Computed values

We ran r²SCAN on orthorhombic KZnMoF6 in Pmma and found that its formation energy is -2.71 eV/atom.
We ran GFN1-xTB (tight binding) on tetragonal B2NAs in P-4m2 (pressure: 3 GPa) and found that its volume per atom is 9.4 Å3/atom.
When D023 MgAg3 in I4/mmm is calculated with phonons alone in PBEsol, at 300 K, the electron mean free path at 300 K is 33.8 nm.
We ran r²SCAN on a neutral vacancy on the sulfur sublattice (site 1 of 2) in monoclinic Cd3SSe2 in Cm (calculated in a cell of 36 atoms) and found that its average nearest-neighbor outward relaxation at the defect site is -0.250 Å and its maximum host-atom displacement Δr_max is 0.647 Å.
We ran PBE0@PBE on c-Si (pressure: 6 GPa) and found that its calculated minimum direct energy gap is 3.941 eV. Experimentally, Si (Fd-3m) at ambient pressure has a smallest direct gap of 3.4 eV (298 K, at Γ).
We ran r2SCAN+rVV10 on trigonal ArW2Te4 in P-3m1 and found that its mass density is 7.95 g/cm^3 and its energy of cohesion is 3.90 eV/atom.
We ran GGA-PBEsol on WC-type TaC (remark: doubtful) and found that its intrinsic resistivity at 300 K is 71.1 micro-ohm cm. Measurements on TaC (fcc, Fm-3m) find a resistivity of 30 μΩ cm (pyrolytic deposit).
When half-Heusler TiCoSb is calculated with GGA-PBEsol, the incompressibility is 157 GPa.
When tetragonal LiOH in P4/nmm is calculated with rev-vdW-DF2, the mass density is 1.47 g/cm^3 and the energy relative to competing phases is -64 meV per atom. In the lab, it shows a density of 1.45 g/cm³ (298 K).
We ran GGA-PBE on ZrNCl in Pmmn and found that its volume per atom is 22.6 Å3/atom. Experimentally, ZrNCl (R-3m) has a volume of 17.29 Å³/atom (diffraction).
We ran GGA-PBE on BaZn2Sb2 in Pnma and found that its mass density is 5.97 g/cm^3, its energy relative to competing phases is -48 meV per atom, its energy of cohesion is 2.44 eV/atom and its total DOS at the Fermi energy is 0.037 per eV per atom.
When Eu3BN2Br3 in R-3m is calculated with r²SCAN (remark: the magnetic order is undecided), the largest site-resolved magnetic moment is 6.73 μB, the magnetic polarization J is 1.01 T, the magnitude of the spin polarization at the Fermi level is 100 % and the E(lowest non-FM order) − E(FM) is 1 meV per magnetic atom.
We ran GLLB-SC on tetragonal BaFCl in P4/nmm and found that its harmonic mean of the directional hole effective masses is 1.702 m_0.
When Cs2OsO4 in Amm2 is calculated with r²SCAN, the mass density is 6.12 g/cm^3, the energy relative to competing phases is -16 meV per atom and the energy of cohesion is 4.52 eV/atom.
When LaB2C2 in P4/mbm is calculated with LDA, the density of states within about 0.2 eV of the Fermi energy is 0.194 states/eV per atom.
We ran r²SCAN on trigonal Fe2Mo3N6 in P-31m (remark: the magnetic order is undecided) and found that its E(lowest non-FM order) − E(FM) is -39 meV per magnetic atom.